Benchmark for Bi4Se3 (R-3m)

### Lattice constant a
| source | value | notes |
|---|---|---|
| PBEsol | 4.264 Å | calculated |
| experiment | 4.27 Å | laitakarite type |

### Volume
| source | value | notes |
|---|---|---|
| WC | 30.3 Å³/atom | calculated |
| vdW-DF3-opt2 | 30.47 Å³/atom | calculated |
| PBE | 32 Å³/atom | calculated |
| GFN1-xTB (tight binding) | 27.44 Å³/atom | calculated |
| LAK | 34.39 Å³/atom | calculated |
| r2SCAN | 31.68 Å³/atom | calculated |
| PBEsol | 29.61 Å³/atom | calculated |
| PET-OMAD-S (machine-learned potential) | 29.55 Å³/atom | calculated |
| PET-OMat-S (machine-learned potential) | 31.59 Å³/atom | calculated |
| HSE06+D3 | 28.7 Å³/atom | calculated |
| experiment | 30.08 Å³/atom | diffraction |

### Lattice constant c
| source | value | notes |
|---|---|---|
| PBEsol | 39.49 Å | calculated |
| experiment | 40 Å | hexagonal axes, R-3m, single crystal, X-ray diffraction |
| experiment | 39.97 Å | laitakarite type |
| experiment | 39.9 Å | single crystal |

### Entropy at 300 K
| source | value | notes |
|---|---|---|
| PBEsol | 343.4 J/(K mol Bi4Se3) | calculated |
| experiment | 391 J/(mol K) | standard entropy, powder, 298 K, EMF of concentration cells |